r2SCAN+rVV10 predicts that ilmenite O₃SnTi (remark: without LO-TO splitting) has a top zone-centre optical mode of 708 cm-1. Experimentally, it has a highest zone-centre phonon of 706 cm⁻¹ (powder, 300 K, Raman). MACE-MPA-0 (machine-learned potential) gives TiV in P4/nmm a c44 of 6.33 GPa, a Poisson's ratio from the Hill-averaged bulk and shear moduli of 0.425, a polycrystalline longitudinal sound velocity of 4.854 km s⁻¹, a transverse elastic wave velocity in the polycrystal of 1.754 km s⁻¹ and a Debye temperature ΘD from the average sound velocity of 239.4 K. Experiment gives TiV (alloy, Im-3m) a Debye temperature of 262 K (calorimetric, low-temperature specific heat). MACE-MPA-0 (machine-learned potential) gives TiIr2 in Cmmm a lowest q = 0 optical phonon frequency ν_opt (minus sign if imaginary) of 86.46 cm-1. DFT (PBEsol) predicts that monoclinic CaMoO₆Pb₂ in No. 12 has a lowest q = 0 optical phonon frequency ν_opt (minus sign if imaginary) of -26.41 cm-1, an ε∞ (isotropic average) of 7.210 and a static refractive index n(0) averaged over directions of 2.685. DFT (r2SCAN) predicts that triclinic Al₃CaMg₅Na₃P₈ in No. 1 has a net magnetic moment μ of 0.00 μB/atom. hybrid DFT (HSE06) gives Mg2Zn6SeSTe6 in Cm an average volume per atom of 27.9 Å3/atom. r2SCAN with HSE06 band edges predicts that Ta on the Bi site in triclinic Bi₃O₇Ta in No. 2 (site 2i at 0.49 0.01 0.76) has a number of unpaired electrons in the +2 charge state of 0.00 and a number of unpaired electrons in the +1 charge state of 1. DFT-LDA gives Pb6Sn6S8TeSe3 in Cm (remark: doubtful: it includes the strain energy of another functional's geometry) an excess enthalpy over a mechanical mixture of P3m1 Pb₃Sn₃S₄Se₂ and P3m1 Pb₃Sn₃S₄Te₂ of 3.285 meV/atom. PET-OMat-S (machine-learned potential) predicts that NbRu2In in Fm-3m has an arithmetic mean of the Voigt and Reuss shear moduli of 95.50 GPa, a Young's modulus (Voigt–Reuss–Hill average) of 248.1 GPa, a c11 of 322.1 GPa, a c12 of 147.5 GPa, a c44 of 101.4 GPa and a Poisson's ratio from the Hill-averaged bulk and shear moduli of 0.299. DFT (r2SCAN) predicts that rhombohedral AuS₂Sc in No. 160 has an energy above the convex hull of 162 meV/atom, an atomisation energy per atom of 4.59 eV atom⁻¹, a crystal density of 6.18 g cm⁻³ and a spin-orbit-corrected formation energy per atom of -1.239 eV atom⁻¹. DFT (PBEsol) gives tetragonal CoHfPdSi₂ in No. 119 a density of states within about 0.2 eV of the Fermi energy of 0.601 states/eV per atom, an arithmetic mean of the Voigt and Reuss shear moduli of 82.83 GPa, a Young's modulus (Voigt–Reuss–Hill average) of 217.2 GPa, a c11 of 262.9 GPa, a c12 of 142.4 GPa and a c13 of 149.1 GPa. PET-MAD-S 1.6 (machine-learned potential) gives tetragonal FH₃K₄ in No. 139 an average volume per atom of 21.1 Å3/atom. DFT (r2SCAN) gives Sc2AuAl3 in R-3m a bulk modulus K of 108 GPa. hybrid DFT (HSE06) gives wurtz-stannite Cu₂FeS₄Si a theoretical E_gap of 2.51 eV. hybrid DFT (HSE06) predicts that SrBe2N2 in I4/mcm has a net magnetic moment μ of 0.00 μB/atom. r2SCAN+rVV10 gives the 155Gd Mössbauer parameters of monoclinic BaCl₈Gd₂ in No. 12 a Gd IS (vs. SmPd₃ source) of 0.61 mm/s, a Gd Mössbauer quadrupole coupling constant e²qQ of 3.27 mm/s, a principal component of the electric field gradient at the gadolinium site of 7.44 ×10²¹ V/m² and an EFG asymmetry (Gd) of 0.11. DFT (r2SCAN) gives sulvanite-type Cu₃Se₄Ta in No. 215 a r2SCAN-BTE phonon thermal conductivity at room temperature, maximised over all directions of 5.66 W/(m K). r2SCAN+rVV10 gives Sn3IrS8 in C2/m (at 300 K) (remark: metallic, and in good metals electrons carry most of the heat; the lattice part leaves out scattering by electrons, so may be too high) a κL of 9.1 W/(m K), a kL (no isotope scattering) of 9.3 W/(m K), a polycrystalline lattice thermal conductivity (100 nm grain size) of 5.0 W/(m K), a lattice thermal diffusivity of 5.1 mm²/s, an isochoric heat capacity per unit volume of 1.77 MJ/(m³ K) and a heat-capacity-weighted phonon–phonon linewidth in per cent of frequency of 1.4. hybrid DFT (HSE06) predicts that monoclinic F₄HKOTe in No. 4 has a high-frequency dielectric constant of 2.20, a refractive index n of 1.48, a birefringence of 0.061, a reflectivity below the band gap of 0.038 and an electronic polarizability of 8.40 Å³ per formula unit. DFT (r2SCAN) gives orthorhombic BeKO₄P in No. 33 a largest electro-optic tensor element rij of 0.85 pm/V, a maximum n³r of 3.17 pm/V and a largest n³r divided by the dielectric constant along the field of 0.46 pm/V. r2SCAN+rVV10 predicts that orthorhombic Cs₂SnTe₄ in No. 62 has a slope of Eg versus pressure of -56.0 meV/GPa, a theoretical slope of Eg versus the natural logarithm of volume of 0.91 eV, a theoretical dE_g^dir/d ln V of 0.56 eV and an inverse volume compressibility of 16.3 GPa. HSE12 predicts that a (100) film of Pd4AgSn (about 8 Å thick (on the ordered crystal's own axes), with Cu for the outermost Pd) has a WF of 4.18 eV. DFT (r2SCAN) predicts that monoclinic AuMg₂Pd₂ in No. 12 has a Re(ε) at 633 nm of -8.9 and an ε″(633 nm) of 9.1. r2SCAN+rVV10 with HSE06 band edges gives P2/c YTaO4(001) on F-43m GaAs(110) a valence band lineup (YTaO₄ measured from GaAs) of -3.99 eV and a conduction band lineup (YTaO₄ measured from GaAs) of 0.334 eV. PET-OMAD-S (machine-learned potential) gives hexagonal HfP₄Zr₃ in No. 187 a formation energy per atom of -1.45 eV atom⁻¹. DFT (r2SCAN) predicts that tetragonal Au₁₂Sr in No. 139 has a ħω_p (intraband, unscreened) of 5.24 eV, a lowest principal unscreened plasma frequency of 4.70 eV, a plasmonic FOM (−Re ε/Im ε) at 633 nm of 1.1, a solar absorptance of an opaque sample of 30 %, a daylight transmittance of a 10 nm film of 42 % and a width of the hyperbolic region of 0.00 eV. DFT (r2SCAN) predicts that orthorhombic B₂K₂O₁₀Se₃ in No. 62 has a mh* (∥ c) of 4.1 m₀ and a hole effective mass along the b axis of 8.2 m₀. HSEsol gives cubic Hg₃Se₄Zn in No. 215 a formation energy per atom of -0.45 eV atom⁻¹. DFT (r2SCAN) predicts that Ti8Nb in I4/mmm has a ħω_p (intraband, unscreened) of 4.47 eV, a lowest principal unscreened plasma frequency of 4.38 eV, an energy of the lowest plasmon mode of 17.80 eV, a plasmonic FOM (−Re ε/Im ε) at 633 nm of 0.12, a solar absorptance of an opaque sample of 39 % and a daylight transmittance of a 10 nm film of 25 %. DFT (r2SCAN) predicts that orthorhombic CaSrZn₃ in No. 63 has a shear elastic modulus of 15.2 GPa, a Young's modulus E of 40.2 GPa, a ν of 0.32, a crystal density of 4.22 g cm⁻³, an inverse volume compressibility of 35.8 GPa and a universal anisotropy index A^U of 0.53. DFT (r2SCAN) gives monoclinic MgNd₂O₆Pt in No. 14 a NN Pt–O separation of 2.02 angstrom, a NN Mg–O separation of 2.04 angstrom and a NN Nd–O separation of 2.36 angstrom. DFT (r2SCAN) gives tetragonal BNb₂ in No. 140 an average volume per atom of 13.7 Å3/atom.